Poisson's ratio: theory against experiment

### Mg2Al4Si5O18 (Cccm)
| source | value | notes |
|---|---|---|
| lab | 0.31 | cordierite, ceramic, 296 K |
| r2SCAN | 0.32 | calculated |

### beta-Si3N4 (P63/m)
| source | value | notes |
|---|---|---|
| lab | 0.28 | ceramic, hot-pressed, 97% Si3N4 with additives |
| lab | 0.26 | ceramic, hot-pressed, 0% open porosity |
| lab | 0.27 | ceramic, hot-pressed, 99-100% dense |
| lab | 0.25 | β |
| PET-OMAD-S (machine-learned potential) | 0.302 | calculated |
| PET-OMat-S (machine-learned potential) | 0.282 | calculated |
| PET-MAD-S 1.6 (machine-learned potential) | 0.279 | calculated |
| CHGNet 0.3.0 (machine-learned potential) | 0.292 | calculated |
| PBE | 0.281 | calculated |
| r2SCAN | 0.28 | calculated |
| non-SCC DFTB (tight binding) | 0.348 | calculated |
| PBEsol | 0.291 | calculated |

### orthorhombic MgSiO3 perovskite
| source | value | notes |
|---|---|---|
| lab | 0.2 | perovskite |
| lab | 0.224 | 300 K, isotropic average from Brillouin data of Yeganeh-Haeri |
| PBEsol | 0.221 | calculated |
| rigid-ion Morse (force field) | 0.284 | calculated |
| SG4 | 0.22 | calculated |
| r2SCAN | 0.22 | calculated |
| MACE-MPA-0 (machine-learned potential) | 0.232 | calculated |

### trigonal Se
| source | value | notes |
|---|---|---|
| lab | 0.27 | trigonal, isotropic value calculated from elastic data |
| PBE+D3 | 0.214 | calculated |
| PBEsol | 0.224 | calculated |
| r2SCAN | 0.27 | calculated |
| r²SCAN+rVV10 | 0.271 | calculated |
| PBE+D3(BJ) | 0.217 | calculated |
| rev-vdW-DF2 | 0.232 | calculated |
| LDA | 0.226 | calculated |
| PBE | 0.221 | calculated |

### BaMgF4 (Cmc21)
| source | value | notes |
|---|---|---|
| lab | 0.269 | orthorhombic, 293 K, Hill average of measured single-crystal constants, ultrasonic pulse |
| HSE06 | 0.28 | calculated |
| PBEsol | 0.282 | calculated |
| r²SCAN+D4 | 0.262 | calculated |
| r²SCAN+D3 | 0.259 | calculated |
| r2SCAN | 0.26 | calculated |
| LDA | 0.272 | calculated |
| revPBE | 0.289 | calculated |
| PBE | 0.287 | calculated |

### cotunnite (PbCl2)
| source | value | notes |
|---|---|---|
| lab | 0.342 | orthorhombic, 298 K, Hill average of single-crystal constants, Brillouin scattering elastic constants |
| r2SCAN | 0.325 | calculated |
| PET-OMAD-S (machine-learned potential) | 0.334 | calculated |
| r²SCAN+rVV10 | 0.33 | calculated |
| PBEsol | 0.335 | calculated |

### FeAl2O4 spinel
| source | value | notes |
|---|---|---|
| lab | 0.324 | spinel, 298 K, Hill average from single-crystal constants, ultrasonic pulse |
| r2SCAN | 0.322 | calculated |
| HSE06 | 0.316 | calculated |
| PBE0 | 0.317 | calculated |
| PBEsol | 0.329 | calculated |
| LAK | 0.312 | calculated |
| LDA | 0.325 | calculated |
| optB86b-vdW | 0.346 | calculated |
| r²SCAN+U | 0.317 | calculated |

### siderite (FeCO3) (R-3c)
| source | value | notes |
|---|---|---|
| lab | 0.32 | siderite, isotropic polycrystalline average |
| AM05 | 0.334 | calculated |
| PBE0 | 0.336 | calculated |
| PBE | 0.329 | calculated |
| PBEsol | 0.324 | calculated |
| HSE06 | 0.336 | calculated |
| r²SCAN+D4 | 0.334 | calculated |
| r²SCAN+U | 0.335 | calculated |
| BEEF-vdW | 0.334 | calculated |

### Mn2SiO4 (Pnma)
| source | value | notes |
|---|---|---|
| lab | 0.314 | olivine, single crystal, 298 K, Hill average of single-crystal constants, resonance |
| r²SCAN0 | 0.314 | calculated |
| r²SCAN+rVV10 | 0.329 | calculated |
| LDA | 0.347 | calculated |
| PBE | 0.349 | calculated |
| HSE06 | 0.32 | calculated |
| optB86b-vdW | 0.34 | calculated |
| r2SCAN | 0.325 | calculated |
| PBEsol | 0.347 | calculated |

### Cu6Sn5 (C2/c)
| source | value | notes |
|---|---|---|
| lab | 0.31 | ultrasonic pulse-echo |
| vdW-DF-cx | 0.305 | calculated |
| LDA | 0.311 | calculated |
| PBE | 0.31 | calculated |
| B3LYP | 0.316 | calculated |
| r2SCAN | 0.3 | calculated |
| PBE0 | 0.254 | calculated |
| PBEsol | 0.311 | calculated |
| optB88-vdW | 0.319 | calculated |

### α-quartz SiO2 (P3221)
| source | value | notes |
|---|---|---|
| lab | 0.077 | quartz, single crystal, isotropic average |
| lab | 0.084 | single crystal, Hill average of measured single-crystal constants |
| lab | 0.078 | α-quartz, 293 K, adiabatic, Hill average from single-crystal elastic constants, resonance |
| lab | 0.08 | quartz, isotropic mean value for mineral |
| SevenNet-0 (machine-learned potential) | 0.058 | calculated |
| PBE | 0.038 | calculated |
| r2SCAN | 0.082 | calculated |
| non-SCC DFTB (tight binding) | 0.018 | calculated |
| AM05 | 0.009 | calculated |
| LDA | 0.173 | calculated |
| SevenNet-l3i5 (machine-learned potential) | 0.04 | calculated |
| PBEsol | 0.038 | calculated |

### cubic BaZrO3
| source | value | notes |
|---|---|---|
| lab | 0.31 | - |
| lab | 0.237 | polycrystal, 96% dense, 298 K |
| rVV10 | 0.246 | calculated |
| LDA | 0.252 | calculated |
| PBE | 0.243 | calculated |
| r²SCAN+rVV10 | 0.245 | calculated |
| PBE0 | 0.244 | calculated |
| HSE06 | 0.244 | calculated |
| PBE+D3 | 0.245 | calculated |
| PBEsol | 0.249 | calculated |

### CuInTe2 (I-42d)
| source | value | notes |
|---|---|---|
| lab | 0.313 | - |
| HSE06 | 0.298 | calculated |
| PET-MAD-S 1.6 (machine-learned potential) | 0.324 | calculated |
| BLYP | 0.274 | calculated |
| PBEsol | 0.32 | calculated |
| PBE+D3 | 0.325 | calculated |
| PET-OMAD-S+D3(BJ) (machine-learned potential) | 0.353 | calculated |
| LDA | 0.323 | calculated |
| PBE0 | 0.299 | calculated |

### K (Im-3m)
| source | value | notes |
|---|---|---|
| lab | 0.35 | bcc, polycrystal, derived from measured elastic moduli |
| lab | 0.352 | - |
| lab | 0.381 | Voigt-Reuss-Hill average of measured elastic constants |
| LDA | 0.352 | calculated |
| rev-vdW-DF2 | 0.367 | calculated |
| PW91 | 0.345 | calculated |
| MACE-MPA-0 (machine-learned potential) | 0.389 | calculated |
| PBE | 0.347 | calculated |
| PBEsol | 0.344 | calculated |
| r2SCAN | 0.336 | calculated |
| HSE06 | 0.337 | calculated |

### epsilon-Fe2N-type W2C
| source | value | notes |
|---|---|---|
| lab | 0.286 | polycrystal |
| r2SCAN | 0.29 | calculated |
| PBEsol | 0.281 | calculated |
| PET-OMAD-S (machine-learned potential) | 0.319 | calculated |

### AlTi4N3 (P63/mmc)
| source | value | notes |
|---|---|---|
| lab | 0.22 | polycrystal, 295 K, ultrasonic pulse-echo |
| HSE06+D3 | 0.194 | calculated |
| LDA | 0.201 | calculated |
| r²SCANh | 0.196 | calculated |
| vdW-DF-cx | 0.197 | calculated |
| PBEsol | 0.197 | calculated |
| r2SCAN | 0.19 | calculated |
| HSE06 | 0.197 | calculated |
| PBE | 0.197 | calculated |